Calculated properties

* Ba4MgIn2 (R-3m): DFT-r2SCAN reflection dip wavelength λ_dip 710 nm, minimum reflectance of the dip 38 %
* Ag2CdGeTeSe3 (Cm), antimony at the germanium position: r2SCAN+rVV10 with HSE06 band edges ZPL (h⁺ capture at q = 0) 0.47 eV, reorganisation energy λ for hole capture by a centre of charge 0 0.25 eV, average phonon energy ⟨ħω⟩ for hole trapping at a defect of charge 0 17 meV, lower bound on the HR factor for hole capture at charge 0 14.3, classical hole capture barrier (q = 0) 0.05 eV
* Ge_Si at the CoSi2(110)/Si(110) interface, 0.8×10¹⁴ cm⁻²: DFT-r2SCAN (remark: an idealized interface; this method failed its lab check) n-SBH shift relative to the undoped interface 0.00 eV
* Ag3InCl2F6 (C2/m): DFT-r2SCAN largest local spin moment inside an integration sphere 0.34 μ_B, energy of the lowest competing magnetic order relative to the lowest altermagnetic order -22 meV per magnetic atom
* a-S0.352As0.29Ge0.18Ga0.09Te0.088: DFT-HSE06 (remark: a learned potential made the glass) calculated gap without tail states 1.996 eV
* CaBiO3 (R3), (11-20) surface, ending in O over O and O, from the bulk band edges: DFT-r2SCAN surface IP 5.41 eV
* CaAuSb (P63mc), conduction-band electrons: r2SCAN+SOC (remark: The undoped crystal's own electrons and holes change the coefficient by 10 μV/K or more up to 10¹⁹ per cm³ at 300 K, up to 10²⁰ at 600 K and up to 10²⁰ at 900 K, and the second set's often at heavier doping and lower temperature too. Those values, of which some even have their sign reversed, hang on the overlap, and on giving electrons and holes the same relaxation time. r2SCAN can close a real gap) absolute Seebeck coefficient S(T = 600 K) at doping level N = 1e+18 cm⁻³ -14 μV K⁻¹, absolute Seebeck coefficient S(T = 600 K) at doping level N = 1e+19 cm⁻³ -19 μV K⁻¹, absolute Seebeck coefficient S(T = 600 K) at doping level N = 1e+20 cm⁻³ -63 μV K⁻¹, absolute Seebeck coefficient S(T = 600 K) at doping level N = 1e+21 cm⁻³ -74 μV K⁻¹
* MnNbO3 (P-1), temp. 600 K: r2SCAN+U median phonon mean free path for heat conduction 17 nm, median group speed of heat-conducting phonon modes 3.3 km/s, κ-weighted median phonon relaxation time 4.1 ps
* V5Pt (Cmmm): DFT-PBEsol V/N 13.2 Å³/atom
* LiZr2RhIrCuSn2 (R3m), temperature: 300: derived from AMSET without the carriers' screening of phonons (r2SCAN's bands fitted to HSE06's, with spin-orbit coupling), and from the phonons' Boltzmann equation (r2SCAN+rVV10) ZT_max (p-type, T = 600 K, κph scaled from 300 K) 3.00
* CsSbH2Cl8 (P-1): r2SCAN+rVV10 elastic constant C24 1.1 GPa, elastic constant C25 -0.7 GPa, elastic constant C26 1.4 GPa, elastic constant C34 -2.9 GPa, elastic constant C35 -1.5 GPa, elastic constant C36 -2.0 GPa
* NiAl3 (Cmcm): DFT-r2SCAN V/N 14.4 Å³/atom
* BeMnO2 (Pca21): r2SCAN+U modulus of rigidity 71 GPa, modulus of elasticity 186 GPa
* Ca3IrAl3Ge2 (P-62m), 193Ir Mössbauer spectroscopy: DFT-r2SCAN Ir IS vs. Ir metal 0.64 mm/s
* α2-Ti3Al(0001) grown on tetragonal thallium indium diselenide (110): r2SCAN+rVV10 d_min (film–substrate) 2.45 Å, potential step due to the interface dipole 0.17 eV
* LaAgSb2 (P4/nmm): DFT-r2SCAN plasma frequency 4.5 eV, Fermi velocity vF (rms) 1.04 ×10⁶ m/s, logarithmic average phonon frequency ω_log 8.2 meV, λ-weighted rms phonon frequency √⟨ω²⟩ 10 meV, product λ⟨ω²⟩ of electron-phonon coupling strength and mean-square phonon energy 40 meV², phonon energy at which the cumulative electron-phonon coupling λ(ω) reaches half its total 9.0 meV; vs experiment: plasma energy = 5.01 eV (single crystal, in the basal plane, 295 K, reflectivity)